Calculated properties

Compound  Space group  System  Functional  Remark  Result  expt.
ZrBeLu2O6  #36  -  HSE06 hybrid DFT  -  formation energy -3.4 eV per atom  -
ordered Sc0.5In0.5N  #160  -  DFT-LDA  -  electron effective mass 0.21 m_0  -
GaGeS3  #148  -  r2SCAN+rVV10  -  formation energy -0.5 eV per atom  -
In2AlPAs2  I-4m2  -  DFT-LDA  -  average volume per atom 25 A^3/atom  -
GaCoMn  #156  -  r2SCAN meta-GGA  -  ρ 8.24 g/cm^3; crystal binding energy relative to isolated atoms 3.79 eV per atom; electronic density of states at the Fermi level N(EF) 0.48 per eV per atom  -
SnKF5  #123  -  r2SCAN meta-GGA  -  ρ 3.30 g/cm^3; crystal binding energy relative to isolated atoms 4.08 eV per atom  -
Ta2O4IBr  #38  -  r2SCAN+rVV10  -  formation energy -2.5 eV per atom  -
TaSiCl8  #6  -  r2SCAN+rVV10  -  average volume per atom 27 A^3/atom  -
L12 Pt3In  Pm-3m  -  SCAN  -  formation energy -0.4 eV per atom  -
Nb3CN2  I4/mmm  -  optB88-vdW  -  theoretical bandgap 0.0 eV  -
BaCd2  Imma  -  r2SCAN meta-GGA  -  ρ 6.30 g/cm^3; crystal binding energy relative to isolated atoms 1.77 eV per atom; electronic density of states at the Fermi level N(EF) 0.58 per eV per atom  -
hcp elemental lithium  -  -  DFT (PBE)  -  electronic density of states near the Fermi level (within about 0.2 eV) 0.492 states/eV per atom; Fermi velocity averaged over the Fermi surface 7.645 10⁵ m/s; Voigt–Reuss–Hill shear modulus 4.54 GPa; E_Hill 12.29 GPa; single-crystal elastic constant C11 21.23 GPa; single-crystal elastic constant C12 16.18 GPa  Li (Im-3m): Young's modulus = 11.47 GPa; Li (phase not stated): shear modulus = 4.2 GPa (83 K, low reliability)
Hf4Sb2H  #139  -  r2SCAN meta-GGA  -  theoretical bandgap 0.0 eV  -
LaRuAsO  P4/nmm  -  r2SCAN meta-GGA  -  ρ 7.54 g/cm^3; E_compound − E_competing phases -143 meV atom⁻¹; electronic density of states at the Fermi level N(EF) 0.22 per eV per atom  -
LiKTe  #129  +1% uniaxial strain along [001]  PET-OMat-S (machine-learned potential)  -  isotropic average of the lattice thermal conductivity tensor at 300 K 1.805 W m⁻¹ K⁻¹; κ_lat ⊥ c at 300 K 2.128 W m⁻¹ K⁻¹; κL along the c axis at 300 K 1.160 W m⁻¹ K⁻¹; mean κ_lat of the monoisotopic crystal at T = 300 K 1.855 W m⁻¹ K⁻¹  -
WAlC2  P3m1  -  DFT (PBEsol)  without LO-TO splitting  maximum zone-center phonon frequency (no LO-TO splitting) 788 cm-1  -
CuAgLa2Se4  #28  -  BLYP  -  electron effective mass 0.40 m_0  -
MnNaRb2F6  #139  -  r2SCAN+U+rVV10  -  average volume per atom 15 A^3/atom  volume = 15.15 Å³/atom (diffraction)
c-boron monophosphide  -  at 4 GPa  DFT-LDA  -  theoretical minimum direct band gap 3.484 eV  BP (F-43m): smallest direct gap = 4.25 eV (film, photo- and electroreflectance)
NiZr2Sb4  #115  -  DFT (PBE)  -  net magnetic moment μ 0.0 μ_B/atom  -
hexagonal gallium mononitride  -  +0.75% biaxial strain in the (0001) plane  Stillinger-Weber (force field)  -  E_strain 1.645 meV atom⁻¹; average in-plane normal stress (+ tensile, − compressive) 3.042 GPa  -
Mg2Si (dimagnesium silicide)  #225  -  DFT (PBEsol)  -  bulk modulus B0 57 GPa  bulk modulus = 55 GPa (Voigt average from measured stiffnesses)
MgLiF3  #62  -  r2SCAN meta-GGA  -  theoretical bandgap 8.5 eV  -
NaLiSb2O4  P-1  -  r2SCAN meta-GGA  -  net magnetic moment μ 0.0 μ_B/atom  -
Sn2Ba3O4Te3  #160  -  r2SCAN+rVV10  -  average volume per atom 27 A^3/atom  -
HgCa2N  #164  -  r2SCAN+rVV10  -  net magnetic moment μ 0.0 μ_B/atom  -
V3O4  #2  -  r2SCAN+U  -  formation energy -2.4 eV per atom  -
Zr4CON2  #139  -  r2SCAN meta-GGA  -  average volume per atom 12 A^3/atom  -
SrB2C6  #191  -  DFT-LDA  -  ρ 2.79 g/cm^3; electronic density of states at the Fermi level N(EF) 0.033 per eV per atom  -
YTlO2  #166  -  r2SCAN meta-GGA  -  formation energy -2.6 eV per atom  -
PbPd3  #221  -  r2SCAN meta-GGA  -  RMS Fermi velocity vF,rms 3.54 10⁵ m/s; intermediate-to-minimum plasma frequency ratio 1.0  -
TiLi4S4  #121  -  HSE06 hybrid DFT  -  theoretical minimum direct energy gap 3.91 eV  -